CsNa2Au3Bi2 (No. 164) by r2SCAN+rVV10 → net magnetic moment 0.00 μB per atom
LiCuPd2Cl6 (No. 2) by r2SCAN+rVV10 → volume 20.7 Å³ per atom
Ca2CuH6 (No. 225) by r²SCAN (remark: the magnetic order is undecided) → net magnetic moment 0.02 μB per atom
Mg(OH)Cl (No. 186) by HSE → computed least direct gap 5.83 eV
zinc-blende SiGe, (110) face, 11.7 Å film, hydrogen-capped by PBE0@PBE → computed band gap 2.20 eV [experimental value: Si0.5Ge0.5 (alloy, amorphous): optical gap = 1.43 eV (film, hydrogenated a-Si,Ge:H, about 50 at.% Ge, magnetron sputtered, Tauc plot)]
BaZn (Pm-3m), on the lattice of BaCd by GGA-PBEsol → density of states within about 0.2 eV of the Fermi level 0.775 states/eV per atom, mean Fermi velocity 5.914 10⁵ m/s, Drude plasma energy (mean over directions) 4.617 eV, resistivity times mean free path, ρλ (mean over directions) 14.76 10⁻¹⁶ Ω m²
AgI (No. 225) by SCAN → formation energy -0.34 eV per atom [experimental value: AgI (phase not stated): formation enthalpy = -61.84 kJ/mol (298 K)]
dolomite-type CaSn(BO3)2 by r²SCAN → electronic permittivity 3.10
CeRu4Si4 (No. 139) by r²SCAN → largest atomic moment 0.64 μB, magnetisation 0.00 T, size of the spin polarisation at Fermi level 0.0 %, lead of parallel spins over the best other order -15 meV per magnetic atom
K3AcBr6 (No. 146) by r2SCAN0 → computed least direct gap 6.86 eV, density 3.31 g/cm³, energy above competing phases 43 meV/atom
VO2F (No. 6) by r2SCAN+U+rVV10 → net magnetic moment 0.00 μB per atom
KI (No. 225), on the lattice of RbI by DFT-LDA (remark: without LO-TO splitting) → highest zone-center phonon frequency 83 cm⁻¹ [experimental value: KI (Fm-3m): highest zone-centre phonon = 101 cm⁻¹ (film, far-infrared transmission)]
LiF (No. 160) by r²SCAN → density 2.31 g/cm³, cohesive energy 4.36 eV/atom [experimental value: LiF (Fm-3m): cohesive energy = 204 kcal/mol (six-coordinate structure); LiF (cubic, Fm-3m): density = 2.635 g/cm³ (293 K)]
Sb3O4F (No. 13) by r2SCAN+rVV10 → density 5.85 g/cm³, energy above competing phases 9 meV/atom, cohesive energy 4.21 eV/atom
Mg3NiC4 (No. 71) by GGA-PBEsol → volume 10.5 Å³ per atom
Li5MoAs3 (No. 12) by r²SCAN → net magnetic moment 0.00 μB per atom
trirutile-type LiNbMoO6 by r2SCAN with independent particles and HSE06's gap, where absorption reaches 1 per μm (remark: by direct transitions alone, 0.60 eV above the indirect gap) → photon energy at which absorption reaches 1 per μm 4.07 eV
Ba2AlTaO6 (No. 225), temperature: 300 by Boltzmann equation in r2SCAN → mean lattice thermal conductivity in r2SCAN at 300 K 8.9 W/(m K), lattice thermal conductivity in its worst direction at 300 K by the Boltzmann equation in r2SCAN 8.90 W/(m K), ratio of the best direction's lattice thermal conductivity to the worst's at 300 K by the Boltzmann equation in r2SCAN 1.00, mean width of the phonons, as a share of their frequency, at 300 K by the Boltzmann equation in r2SCAN 1.7 %, share of the lattice thermal conductivity that is tunnelling between modes at 300 K by the Boltzmann equation in r2SCAN 4 %
SrCa4Mg4In (No. 83) by r²SCAN → net magnetic moment 0.00 μB per atom
LiTiN2 (R-3m) by r²SCAN → density 3.59 g/cm³, energy above competing phases 335 meV/atom, cohesive energy 4.95 eV/atom, states at Fermi level 0.44 per eV per atom
ZnTe (No. 216) by r2SCAN+rVV10 → change of the mean refractive index with pressure -3.71 10⁻³ per GPa, largest stress-optic coefficient 32.36 per TPa, largest acousto-optic figure of merit for longitudinal sound 11.88 10⁻¹⁵ s³/kg, largest Brillouin figure n⁷p²/ρv 36.0 10⁻⁹ m² s/kg
K2HAsO4 (No. 4) by r²SCAN → shear modulus 16 GPa, Young's modulus 42 GPa
LiVOF4 (P-1) by r²SCAN → density 3.05 g/cm³, energy above competing phases 82 meV/atom, cohesive energy 4.72 eV/atom
ScFeGa5 (No. 123) by r²SCAN → shear modulus 55 GPa, Young's modulus 137 GPa
CdGa4Bi4S (No. 160) by r2SCAN+rVV10 → volume 30.2 Å³ per atom
LaNiIn2 (No. 63), (010) face by PET-MAD → transition-state energy for splitting NH3 by a learned potential, which relaxed the structures -0.10 eV, adsorption energy of whole NH3 by a learned potential, which relaxed the structures -0.83 eV, energy of NH3's fragments side by side by a learned potential, which relaxed the structures -1.29 eV
SbAsP2Se6 (No. 1) by HSE → computed band gap 0.73 eV
Sc4ZnGa (No. 187) by r²SCAN → density 4.28 g/cm³, energy above competing phases 11 meV/atom, cohesive energy 3.80 eV/atom, states at Fermi level 0.86 per eV per atom
PbZnS2 (No. 166), -1.5% biaxial strain in the (0001) plane by AM05 → hole mass (harmonic mean over directions) 0.286 m_e
TiTaMo2 (P4mm) by r²SCAN → formation energy -0.08 eV per atom
ScAlN2 (No. 156) by HSE → computed band gap 4.53 eV
CuBr (P42/mnm), no spin by r²SCAN → density 5.15 g/cm³, cohesive energy 2.93 eV/atom [experimental value: CuBr (F-43m): cohesive energy = 133 kcal/mol (four-coordinate structure); CuBr (sphalerite, F-43m): density = 5.26 g/cm³ (shock-synthesized, metastable contracted cell)]